DFT results

LaPdSi in P-6m2, #187 was studied in PBEsol with the coupling to phonons, where its γ equals 11.84 mJ/(mol K²).
Na5VO4(SO4) in P2_1, #4 (gap: HSE06, wavelength: 589, thickness: 500) was studied in r2SCAN with independent particles and HSE06's gap, at 589 nm, where its real part of the refractive index at 589 nm (provided the direct gap exceeds the photon energy) equals 1.60 and its birefringence at 589 nm (if below the direct band gap) equals 0.010.
Within r2SCAN+rVV10, Mn2TlAsTe in P4/mmm is found to have a maximum atomic magnetic moment μ_max of 3.99 Bohr magnetons, a μ0M of 0.00 T and an energy of the lowest non-ferromagnetic order relative to the ferromagnetic state of -343.4 meV per magnetic atom.
Within PBEsol+DMFT at 600 K, FeCrO3 in R-3, #148 (double counting: following, kelvin: 600) is found to have a magnetic-ion contribution to the states at the poorer edge of the DMFT gap (0 if there is no gap or a wide band sets it) of 18 %.
Pb2InTaO6 in R3, #146 was studied in a calculation of effective masses (r2SCAN on HSE06's structure, without spin-orbit coupling), where its effective hole mass mh* along the direction of smallest mass equals 1.42 m_0, its largest principal effective mass of holes equals 1.99 m_0, its energy separation between the highest and second-highest valence bands at the VBM k-point equals 0.68 eV, its closest approach in energy of the next band to the lowest conduction band in the vicinity of the CBM equals 1.06 eV, its closest approach in energy of the top valence band to the next lower band around the VBM equals 0.24 eV and its magnitude of the exchange splitting of the conduction band edge equals 0.00 eV.
Within r²SCAN, LaYSe2 in R-3m, #166 is found to have a ρ_calc of 6.14 g/cc, an energy relative to competing phases of -6 meV atom⁻¹, a crystal binding energy relative to isolated atoms of 5.41 eV per atom and a Fermi-level density of states of 0.53 per eV per atom.
Within r²SCAN, Rb2CuTaS4 in Fddd, #70 is found to have a r2SCAN-calculated ε_inf of 4.02.
BaGe2 in P-3m1, #164 was studied in DFT-LDA, where its DOS near EF (about ±0.2 eV) equals 0.178 states/eV per atom and its ⟨vF⟩ equals 4.379 10⁵ m/s.
Within GGA-PBEsol, Ti2CGa in P6_3/mmc, #194 (constrained to the Ti2CSn lattice) is found to have a DOS near EF (about ±0.2 eV) of 0.340 states/eV per atom.
BaFBr in P4/nmm, #129 (constrained to the BaFCl lattice) was studied in HSE06@PBE, where its calculated smallest valence-to-conduction band gap at the same k-point equals 5.821 eV. Measurements on unstrained BaFBr (P4/nmm) find a band gap of 8.3 eV (excitation spectrum threshold).
Within r2SCAN, hexagonal 4H-SiC grown at T = 1500 °C (anion share 1) and doped to 10^18 cm⁻³ with gallium and to 10^19 cm⁻³ with germanium is found to have a log10 of the hole concentration in cm⁻³ of 17.28, an acceptor ionization energy of 0.183 eV and a supersaturation expressed as a chemical potential difference of -0.494 eV.
NaSnS2 in R-3m, #166 was studied in r²SCAN, where its ΔEf equals -0.81 eV per atom.
BaCe2ZnS5 in I4/mcm, #140 was studied in r²SCAN, where its ρ_calc equals 4.98 g/cc, its energy relative to competing phases equals 3 meV atom⁻¹ and its crystal binding energy relative to isolated atoms equals 5.04 eV per atom.
Ta2VB6 in R-3m, #166 was studied in RPBE, where its DOS near EF (about ±0.4 eV) equals 0.391 states/eV per atom.
KTaO2 in P-6m2, #187 was studied in r2SCAN+rVV10, where its ΔEf equals -2.37 eV per atom.
Within r²SCAN, Ag2PbSeI2 in R3m, #160 is found to have a ρ_calc of 6.30 g/cc and a crystal binding energy relative to isolated atoms of 2.67 eV per atom.